Simulation summary

Calculations on Sc5Sb3S in P63/mcm with DFT (r2SCAN) yield an E_coh per atom of 4.69 eV/atom, a density of states at the Fermi energy of 0.62 per eV per atom, an unenhanced Sommerfeld coefficient γ of 13.14 mJ/(mol K²), a crystal density of 5.39 g/cm^3 and a spin-orbit-corrected formation energy per atom of -1.277 eV/atom. With DFT (r2SCAN), we obtain for Hf4Zn2In5 in P2/m an E_coh per atom of 3.93 eV/atom, a density of states at the Fermi energy of 0.26 per eV per atom, an unenhanced Sommerfeld coefficient γ of 6.8 mJ/(mol K²), a crystal density of 10.52 g/cm^3 and a spin-orbit-corrected formation energy per atom of -0.262 eV/atom. With DFT (r2SCAN), we obtain for indium (In) in P63/mmc an E_coh per atom of 2.39 eV/atom, a density of states at the Fermi energy of 0.39 per eV per atom, an unenhanced Sommerfeld coefficient γ of 0.92 mJ/(mol K²) and a crystal density of 7.25 g/cm^3. In the lab, In (I4/mmm) shows a cohesive energy of 244 kJ/mol (heat of atomization at 298 K) and a Sommerfeld coefficient of 1.672 mJ/(mol K²). In the lab, In (phase not stated) shows a density of 7.28 g/cm³ (4.2 K). With DFT (r2SCAN), we obtain for V2MoZn in P4/mmm an E_coh per atom of 4.17 eV/atom, a density of states at the Fermi energy of 0.33 per eV per atom, an unenhanced Sommerfeld coefficient γ of 3.12 mJ/(mol K²) and a crystal density of 7.72 g/cm^3. With DFT (r2SCAN), we obtain for ordered Zr0.5Ti0.5Mn2 in C2/m an E_coh per atom of 4.02 eV/atom, a density of states at the Fermi energy of 0.52 per eV per atom, an unenhanced Sommerfeld coefficient γ of 3.69 mJ/(mol K²) and a crystal density of 6.43 g/cm^3. With DFT (r2SCAN), we obtain for MgIn7 in Fm-3m an E_coh per atom of 2.35 eV/atom, a density of states at the Fermi energy of 0.40 per eV per atom, an unenhanced Sommerfeld coefficient γ of 7.60 mJ/(mol K²) and a crystal density of 6.79 g/cm^3. Calculations on MgIn4Sn in C2/c with DFT (r2SCAN) yield an E_coh per atom of 2.44 eV/atom, a density of states at the Fermi energy of 0.42 per eV per atom, an unenhanced Sommerfeld coefficient γ of 5.88 mJ/(mol K²), a crystal density of 6.50 g/cm^3 and a spin-orbit-corrected formation energy per atom of -0.010 eV/atom. Calculations on Ti2Mn3Al in P4/mmm with DFT (r2SCAN) yield an E_coh per atom of 3.99 eV/atom, a density of states at the Fermi energy of 0.76 per eV per atom, an unenhanced Sommerfeld coefficient γ of 10.68 mJ/(mol K²) and a crystal density of 5.45 g/cm^3. Calculations on Pu5Pt3 in P63/mcm with DFT (r2SCAN) yield an E_coh per atom of 4.99 eV/atom, a density of states at the Fermi energy of 0.86 per eV per atom, an unenhanced Sommerfeld coefficient γ of 16.32 mJ/(mol K²), a crystal density of 15.46 g/cm^3 and a spin-orbit-corrected formation energy per atom of -0.802 eV/atom. Experimentally, it has a density of 15.4 g/cm³ (Mn5Si3 type). With DFT (r2SCAN), we obtain for In15Sn4Bi in P4/mmm an E_coh per atom of 2.51 eV/atom, a density of states at the Fermi energy of 0.48 per eV per atom, an unenhanced Sommerfeld coefficient γ of 22.8 mJ/(mol K²), a crystal density of 7.42 g/cm^3 and a spin-orbit-corrected formation energy per atom of 0.057 eV/atom. Calculations on AuIn6Sn2 in P-62m with DFT (r2SCAN) yield an E_coh per atom of 2.75 eV/atom, a density of states at the Fermi energy of 0.40 per eV per atom, an unenhanced Sommerfeld coefficient γ of 8.55 mJ/(mol K²), a crystal density of 8.02 g/cm^3 and a spin-orbit-corrected formation energy per atom of -0.046 eV/atom. Calculations on Ce6Am4O19 in Cm with DFT (r2SCAN) yield an E_coh per atom of 6.51 eV/atom, a density of states at the Fermi energy of 0.26 per eV per atom, an unenhanced Sommerfeld coefficient γ of 18.0 mJ/(mol K²), a crystal density of 8.70 g/cm^3 and a spin-orbit-corrected formation energy per atom of -3.550 eV/atom. Calculations on Y6PdTe2 in Pnma with r2SCAN+rVV10 yield an E_coh per atom of 4.88 eV/atom, a density of states at the Fermi energy of 0.64 per eV per atom, an unenhanced Sommerfeld coefficient γ of 13.50 mJ/(mol K²), a crystal density of 5.86 g/cm^3 and a spin-orbit-corrected formation energy per atom of -0.928 eV/atom. Calculations on TiVCu in P4/nmm with DFT (r2SCAN) yield an E_coh per atom of 4.51 eV/atom, a density of states at the Fermi energy of 0.80 per eV per atom, an unenhanced Sommerfeld coefficient γ of 5.64 mJ/(mol K²) and a crystal density of 6.42 g/cm^3. Calculations on NpSn3 in Pm-3m with DFT (r2SCAN) yield an E_coh per atom of 3.88 eV/atom, a density of states at the Fermi energy of 0.60 per eV per atom, an unenhanced Sommerfeld coefficient γ of 5.68 mJ/(mol K²), a crystal density of 9.60 g/cm^3 and a spin-orbit-corrected formation energy per atom of -0.309 eV/atom. Measurements on it find a Sommerfeld coefficient of 88 mJ/(mol K²) (in the antiferromagnetic phase). With r2SCAN+rVV10, we obtain for CsTlNpTe3 in P21/m an E_coh per atom of 3.60 eV/atom, a density of states at the Fermi energy of 0.25 per eV per atom, an unenhanced Sommerfeld coefficient γ of 3.54 mJ/(mol K²), a crystal density of 6.69 g/cm^3 and a spin-orbit-corrected formation energy per atom of -0.969 eV/atom. With DFT (r2SCAN), we obtain for ZnIn5 in C2/m an E_coh per atom of 2.18 eV/atom, a density of states at the Fermi energy of 0.42 per eV per atom, an unenhanced Sommerfeld coefficient γ of 6.00 mJ/(mol K²) and a crystal density of 7.23 g/cm^3. With DFT (r2SCAN), we obtain for ZnIn4 in I4/mmm an E_coh per atom of 2.16 eV/atom, a density of states at the Fermi energy of 0.39 per eV per atom, an unenhanced Sommerfeld coefficient γ of 4.55 mJ/(mol K²) and a crystal density of 7.29 g/cm^3. With DFT (r2SCAN), we obtain for In5Ga2 in P4/mbm an E_coh per atom of 2.46 eV/atom, a density of states at the Fermi energy of 0.43 per eV per atom, an unenhanced Sommerfeld coefficient γ of 7.07 mJ/(mol K²) and a crystal density of 6.89 g/cm^3. With DFT (r2SCAN), we obtain for MnGa4 in Im-3m an E_coh per atom of 3.06 eV/atom, a density of states at the Fermi energy of 0.22 per eV per atom, an unenhanced Sommerfeld coefficient γ of 2.60 mJ/(mol K²) and a crystal density of 6.42 g/cm^3. In the lab, it shows a Sommerfeld coefficient of 9.15 mJ/(mol K²) (at low temperatures, by relaxation calorimetry, on several crystals glued together). With DFT (r2SCAN), we obtain for MgPtIn4 in I4/mcm an E_coh per atom of 3.20 eV/atom, a density of states at the Fermi energy of 0.39 per eV per atom, an unenhanced Sommerfeld coefficient γ of 5.46 mJ/(mol K²), a crystal density of 8.50 g/cm^3 and a spin-orbit-corrected formation energy per atom of -0.363 eV/atom. Calculations on MoCr3Rh4 in I4/mmm with DFT (r2SCAN) yield an E_coh per atom of 4.87 eV/atom, a density of states at the Fermi energy of 0.81 per eV per atom, an unenhanced Sommerfeld coefficient γ of 15.20 mJ/(mol K²) and a crystal density of 9.96 g/cm^3. With DFT (r2SCAN), we obtain for Mn2Ir in Pnma an E_coh per atom of 4.93 eV/atom, a density of states at the Fermi energy of 0.45 per eV per atom, an unenhanced Sommerfeld coefficient γ of 3.18 mJ/(mol K²), a crystal density of 12.07 g/cm^3 and a spin-orbit-corrected formation energy per atom of -0.402 eV/atom. With DFT (r2SCAN), we obtain for CdIn5Ga4 in P4/mmm an E_coh per atom of 2.35 eV/atom, a density of states at the Fermi energy of 0.36 per eV per atom, an unenhanced Sommerfeld coefficient γ of 8.6 mJ/(mol K²) and a crystal density of 7.12 g/cm^3. With DFT (r2SCAN), we obtain for Ra2EuUO6 in P21/c an E_coh per atom of 6.10 eV/atom, a density of states at the Fermi energy of 1.08 per eV per atom, an unenhanced Sommerfeld coefficient γ of 25.5 mJ/(mol K²), a crystal density of 8.86 g/cm^3 and a spin-orbit-corrected formation energy per atom of -3.359 eV/atom. With DFT (r2SCAN), we obtain for NpGa3 in Pm-3m an E_coh per atom of 3.65 eV/atom, a density of states at the Fermi energy of 0.49 per eV per atom, an unenhanced Sommerfeld coefficient γ of 4.64 mJ/(mol K²), a crystal density of 9.57 g/cm^3 and a spin-orbit-corrected formation energy per atom of -0.415 eV/atom. Calculations on NiPd6Ag in P4/mmm with DFT (r2SCAN) yield an E_coh per atom of 4.01 eV/atom, a density of states at the Fermi energy of 1.03 per eV per atom, an unenhanced Sommerfeld coefficient γ of 19.44 mJ/(mol K²) and a crystal density of 11.33 g/cm^3. Calculations on In8Ga in I4/mmm with DFT (r2SCAN) yield an E_coh per atom of 2.42 eV/atom, a density of states at the Fermi energy of 0.38 per eV per atom, an unenhanced Sommerfeld coefficient γ of 8.01 mJ/(mol K²) and a crystal density of 7.20 g/cm^3. Calculations on Sc3HfZr4 in Pmm2 with DFT (r2SCAN) yield an E_coh per atom of 5.10 eV/atom, a density of states at the Fermi energy of 1.10 per eV per atom, an unenhanced Sommerfeld coefficient γ of 20.72 mJ/(mol K²), a crystal density of 6.01 g/cm^3 and a spin-orbit-corrected formation energy per atom of 0.047 eV/atom. Calculations on tsumoite (bismuth monotelluride) (BiTe) with r2SCAN+rVV10 yield an E_coh per atom of 2.75 eV/atom, a density of states at the Fermi energy of 0.02 per eV per atom, an unenhanced Sommerfeld coefficient γ of 0.10 mJ/(mol K²), a crystal density of 8.00 g/cm^3 and a spin-orbit-corrected formation energy per atom of -0.169 eV/atom. In the lab, BiTe (P-3m1) shows a density of 8.16 g/cm³ (tsumoite, natural mineral, directly measured) and a formation enthalpy of -34 kJ/mol (298 K, EMF of concentration cells). Calculations on AmCdBi2 in I4/mmm with r2SCAN+rVV10 yield an E_coh per atom of 2.77 eV/atom, a density of states at the Fermi energy of 0.40 per eV per atom, an unenhanced Sommerfeld coefficient γ of 3.76 mJ/(mol K²), a crystal density of 11.32 g/cm^3 and a spin-orbit-corrected formation energy per atom of -0.471 eV/atom. With DFT (r2SCAN), we obtain for HfTa3Mn8 in P3m1 an E_coh per atom of 4.75 eV/atom, a density of states at the Fermi energy of 0.66 per eV per atom, an unenhanced Sommerfeld coefficient γ of 18.7 mJ/(mol K²), a crystal density of 11.04 g/cm^3 and a spin-orbit-corrected formation energy per atom of -0.088 eV/atom.